Simulation summary

With r2SCAN, we obtain for PrCuAl3 in I4mm a C<sub>v</sub>(50 K) of 25.5 J/(mol K), a C<sub>v</sub>(100 K) of 65.5 J/(mol K), a C<sub>v</sub>(200 K) of 102.0 J/(mol K), a C<sub>v</sub>(298 K) of 113.5 J/(mol K), a C<sub>v</sub>(600 K) of 122.0 J/(mol K) and a C<sub>v</sub>(1000 K) of 123.5 J/(mol K). With r2SCAN+rVV10, we obtain for Sr<sub>5</sub>N<sub>2</sub>Se<sub>2</sub> in C2/m, monoclinic a S<sub>vib</sub> at 50 K of 41.4 J/(mol K), a S<sub>vib</sub> at 100 K of 119.7 J/(mol K), a S<sub>vib</sub> at 200 K of 240.3 J/(mol K), a S<sub>vib</sub> at 298 K of 321.3 J/(mol K), a S<sub>vib</sub> at 600 K of 472.5 J/(mol K) and a S<sub>vib</sub> at 1000 K of 585.9 J/(mol K). Calculations on Bi7Sb in Cm with r2SCAN+rVV10 yield a convex hull distance ΔE<sub>hull</sub> of 5 meV per atom, a cohesive energy per atom of 2.58 eV/atom, a N(E<sub>F</sub>) of 0.07 per eV per atom, a bare linear specific-heat coefficient γ<sub>b</sub> of 1.28 mJ/(mol K²), a mass per unit volume of 9.38 g/cm3 and a ΔE<sub>f</sub> with SOC of 0.002 eV/atom. Calculations on the (11-20) facet of Co<sub>2</sub>AgCu in R-3m, rhombohedral (6.5 Å film) with PBEsol+DMFT yield a Sommerfeld coefficient γ of 138.68 mJ/(mol K²). With PET-OMat, harmonic, on a structure that the potential relaxed and DFT didn't, we obtain for Cu<sub>2</sub>SiO<sub>3</sub>(SeO<sub>3</sub>) in P-1, triclinic an upper edge divided by lower edge of the lowest-frequency gap in the phonon spectrum computed with a machine-learning force field (1 without a gap) of 1.03, a MLIP zero-point energy E<sub>ZPE</sub> of 70.7 meV per atom and a harmonic lattice entropy at 298 K from ML force field phonons of 209 J/(mol K). As measured, CaMoO4 (I41/a) has a linear thermal expansion coefficient of 15.9 10⁻⁶/K (scheelite, polycrystal, 298 to 1123 K, dilatometry), a Grüneisen parameter of 0.884 (293 K, Hill average from single-crystal elastic constants), a heat capacity of 114.3 J/(mol K) (single crystal, 298 K) and a standard entropy of 121.7 J/(mol K) (298.15 K, low-temperature heat capacity). With PBEsol, we obtain for scheelite-type CaMoO<sub>4</sub> an isotropically averaged linear thermal expansion coefficient (TEC) at 300 K of 12.46 ×10⁻⁶ K⁻¹, a Gruneisen gamma at 300 K of 1.244, an isobaric heat capacity C<sub>p</sub> at T = 300 K of 115.08 J/(mol K) and an absolute entropy at 298.15 K of 123.06 J/(mol K). With r2SCAN+rVV10, we obtain for RhSF in P3m1 a C<sub>v</sub>(50 K) of 9.6 J/(mol K), a C<sub>v</sub>(100 K) of 28.2 J/(mol K), a C<sub>v</sub>(200 K) of 53.7 J/(mol K), a C<sub>v</sub>(298 K) of 63.6 J/(mol K), a C<sub>v</sub>(600 K) of 71.7 J/(mol K) and a C<sub>v</sub>(1000 K) of 73.8 J/(mol K). Calculations on NiCu<sub>3</sub>Al<sub>6</sub> in P3m1, trigonal with r2SCAN yield a convex hull distance ΔE<sub>hull</sub> of 12 meV per atom, a cohesive energy per atom of 4.12 eV/atom, a N(E<sub>F</sub>) of 0.26 per eV per atom, a bare linear specific-heat coefficient γ<sub>b</sub> of 6.0 mJ/(mol K²) and a mass per unit volume of 4.79 g/cm3. Calculations on La<sub>4</sub>Au<sub>2</sub>In<sub>5</sub> in P2/m, monoclinic with r2SCAN yield a convex hull distance ΔE<sub>hull</sub> of 89 meV per atom, a cohesive energy per atom of 3.84 eV/atom, a N(E<sub>F</sub>) of 0.74 per eV per atom, a bare linear specific-heat coefficient γ<sub>b</sub> of 19.2 mJ/(mol K²), a mass per unit volume of 8.18 g/cm3 and a ΔE<sub>f</sub> with SOC of -0.707 eV/atom. Calculations on TaMo in P4/nmm, tetragonal with r2SCAN yield a convex hull distance ΔE<sub>hull</sub> of 15 meV per atom, a cohesive energy per atom of 6.98 eV/atom, a N(E<sub>F</sub>) of 0.65 per eV per atom, a bare linear specific-heat coefficient γ<sub>b</sub> of 3.08 mJ/(mol K²), a mass per unit volume of 13.79 g/cm3 and a ΔE<sub>f</sub> with SOC of -0.190 eV/atom. With r2SCAN+U, quasi-harmonic to first order, at constant pressure, with the electrons' part, if any, we obtain for BaSr<sub>11</sub>Fe<sub>8</sub>O<sub>24</sub> in C2/m, monoclinic a heat capacity at constant pressure at 300 K (r2SCAN+U) of 937 J/(mol K). Calculations on AgSc<sub>5</sub>S<sub>8</sub> in F-43m, cubic with r2SCAN yield a S<sub>vib</sub> at 50 K of 34 J/(mol K), a S<sub>vib</sub> at 100 K of 115 J/(mol K), a S<sub>vib</sub> at 200 K of 276 J/(mol K), a S<sub>vib</sub> at 298 K of 396 J/(mol K), a S<sub>vib</sub> at 600 K of 626 J/(mol K) and a S<sub>vib</sub> at 1000 K of 802 J/(mol K). With r2SCAN, we obtain for SrAu<sub>2</sub>Si<sub>2</sub> in P4/nmm, tetragonal a convex hull distance ΔE<sub>hull</sub> of 36 meV per atom, a cohesive energy per atom of 4.09 eV/atom, a N(E<sub>F</sub>) of 0.37 per eV per atom, a bare linear specific-heat coefficient γ<sub>b</sub> of 4.35 mJ/(mol K²), a mass per unit volume of 8.95 g/cm3 and a ΔE<sub>f</sub> with SOC of -0.525 eV/atom. Calculations on RhAuZn in P6<sub>3</sub>/mmc, hexagonal with r2SCAN yield a convex hull distance ΔE<sub>hull</sub> of 91 meV per atom, a cohesive energy per atom of 3.65 eV/atom, a N(E<sub>F</sub>) of 0.16 per eV per atom, a bare linear specific-heat coefficient γ<sub>b</sub> of 1.14 mJ/(mol K²), a mass per unit volume of 13.59 g/cm3 and a ΔE<sub>f</sub> with SOC of -0.217 eV/atom. With r2SCAN+rVV10, we obtain for ZnMnCr<sub>4</sub>Te<sub>8</sub> in F-43m, cubic a C<sub>v</sub>(50 K) of 126 J/(mol K), a C<sub>v</sub>(100 K) of 242 J/(mol K), a C<sub>v</sub>(200 K) of 315 J/(mol K), a C<sub>v</sub>(298 K) of 333 J/(mol K), a C<sub>v</sub>(600 K) of 344 J/(mol K) and a C<sub>v</sub>(1000 K) of 347 J/(mol K). Calculations on AgRh<sub>5</sub>Co<sub>6</sub>Al<sub>4</sub> in Cm, monoclinic with PBEsol+DMFT yield a Sommerfeld coefficient γ of 242.1 mJ/(mol K²). Calculations on Hf<sub>2</sub>Rh<sub>3</sub>Ga in P-3m1, trigonal with r2SCAN yield a convex hull distance ΔE<sub>hull</sub> of 66 meV per atom, a cohesive energy per atom of 6.22 eV/atom, a N(E<sub>F</sub>) of 0.81 per eV per atom, a bare linear specific-heat coefficient γ<sub>b</sub> of 11.52 mJ/(mol K²), a mass per unit volume of 12.67 g/cm3 and a ΔE<sub>f</sub> with SOC of -0.907 eV/atom. With r2SCAN, we obtain for ZrRu<sub>4</sub>Si<sub>2</sub> in Pnma, orthorhombic a convex hull distance ΔE<sub>hull</sub> of 0.0 meV per atom, a cohesive energy per atom of 6.44 eV/atom, a N(E<sub>F</sub>) of 0.22 per eV per atom, a bare linear specific-heat coefficient γ<sub>b</sub> of 3.57 mJ/(mol K²) and a mass per unit volume of 9.13 g/cm3. As measured, RbO3Br (R3m) has a standard entropy of 161.1 J/(mol K) (298.15 K, National Bureau of Standards evaluation). With PBEsol, we obtain for RbO<sub>3</sub>Br in R3m, rhombohedral an absolute entropy at 298.15 K of 157.60 J/(mol K). Calculations on Ti<sub>4</sub>Ir<sub>7</sub>Si<sub>6</sub> in Im-3m, cubic with r2SCAN yield a convex hull distance ΔE<sub>hull</sub> of 39 meV per atom, a cohesive energy per atom of 6.60 eV/atom, a N(E<sub>F</sub>) of 0.28 per eV per atom, a bare linear specific-heat coefficient γ<sub>b</sub> of 11.1 mJ/(mol K²), a mass per unit volume of 11.57 g/cm3 and a ΔE<sub>f</sub> with SOC of -0.905 eV/atom. With r2SCAN, we obtain for YSc<sub>5</sub>Pd<sub>4</sub> in P4/mmm, tetragonal a convex hull distance ΔE<sub>hull</sub> of 65 meV per atom, a cohesive energy per atom of 4.76 eV/atom, a N(E<sub>F</sub>) of 0.78 per eV per atom, a bare linear specific-heat coefficient γ<sub>b</sub> of 18.4 mJ/(mol K²) and a mass per unit volume of 6.12 g/cm3. Calculations on TiCrN in P4/nmm with PBEsol+DMFT yield a Sommerfeld coefficient γ of 4.845 mJ/(mol K²). Calculations on Co4Ni5 in I4/mmm with PBEsol+DMFT yield a Sommerfeld coefficient γ of 212.85 mJ/(mol K²). With PBEsol+DMFT, we obtain for Rh<sub>3</sub>Ga in Pm-3m, cubic a Sommerfeld coefficient γ of 13.264 mJ/(mol K²). Calculations on CaScNi2Ge2 in P-3m1 with r2SCAN yield a convex hull distance ΔE<sub>hull</sub> of 0.0 meV per atom, a cohesive energy per atom of 4.59 eV/atom, a N(E<sub>F</sub>) of 0.51 per eV per atom, a bare linear specific-heat coefficient γ<sub>b</sub> of 7.20 mJ/(mol K²) and a mass per unit volume of 5.52 g/cm3. With a learned potential, harmonic, at constant volume, without any electrons' part, on a structure that the potential relaxed and DFT didn't, we obtain for MnSi<sub>15</sub>N<sub>32</sub> in R-3, rhombohedral (element: Mn) a harmonic phonon heat capacity at 298 K calculated with a machine-learned potential of 557 J/(mol K). With r2SCAN, we obtain for SrPb2IrO6 in P21/c a convex hull distance ΔE<sub>hull</sub> of 51 meV per atom, a cohesive energy per atom of 4.64 eV/atom, a N(E<sub>F</sub>) of 0.04 per eV per atom, a bare linear specific-heat coefficient γ<sub>b</sub> of 1.0 mJ/(mol K²), a mass per unit volume of 8.75 g/cm3 and a ΔE<sub>f</sub> with SOC of -1.436 eV/atom. With r2SCAN, we obtain for PuMnGe in P63/mmc a convex hull distance ΔE<sub>hull</sub> of 0.0 meV per atom, a cohesive energy per atom of 4.00 eV/atom, a N(E<sub>F</sub>) of 1.37 per eV per atom, a bare linear specific-heat coefficient γ<sub>b</sub> of 9.66 mJ/(mol K²), a mass per unit volume of 10.54 g/cm3 and a ΔE<sub>f</sub> with SOC of -0.551 eV/atom. Calculations on Sr<sub>2</sub>Ni<sub>4</sub>ZnGe<sub>3</sub> in P-4m2, tetragonal with r2SCAN yield a convex hull distance ΔE<sub>hull</sub> of 52 meV per atom, a cohesive energy per atom of 3.96 eV/atom, a N(E<sub>F</sub>) of 0.65 per eV per atom, a bare linear specific-heat coefficient γ<sub>b</sub> of 15.3 mJ/(mol K²) and a mass per unit volume of 6.69 g/cm3. Calculations on Au<sub>3</sub>Sb<sub>2</sub> in R-3m, rhombohedral with r2SCAN yield a convex hull distance ΔE<sub>hull</sub> of 33 meV per atom, a cohesive energy per atom of 3.07 eV/atom, a N(E<sub>F</sub>) of 0.42 per eV per atom, a bare linear specific-heat coefficient γ<sub>b</sub> of 4.90 mJ/(mol K²), a mass per unit volume of 12.35 g/cm3 and a ΔE<sub>f</sub> with SOC of 0.000 eV/atom. Calculations on HfPtAl5 in P4/mmm with r2SCAN yield a convex hull distance ΔE<sub>hull</sub> of 66 meV per atom, a cohesive energy per atom of 4.88 eV/atom, a N(E<sub>F</sub>) of 0.31 per eV per atom, a bare linear specific-heat coefficient γ<sub>b</sub> of 5.18 mJ/(mol K²), a mass per unit volume of 7.09 g/cm3 and a ΔE<sub>f</sub> with SOC of -0.594 eV/atom. When Al2TiO5 (Cmcm) is measured, the heat capacity is 130 J/(mol K) (ceramic, 298 K). Calculations on β-Al<sub>2</sub>TiO<sub>5</sub> in Cmcm, orthorhombic with r2SCAN yield a C<sub>v</sub>(50 K) of 6.4 J/(mol K), a C<sub>v</sub>(100 K) of 34.4 J/(mol K), a C<sub>v</sub>(200 K) of 96.0 J/(mol K), a C<sub>v</sub>(298 K) of 134.4 J/(mol K), a C<sub>v</sub>(600 K) of 178.4 J/(mol K) and a C<sub>v</sub>(1000 K) of 191.2 J/(mol K).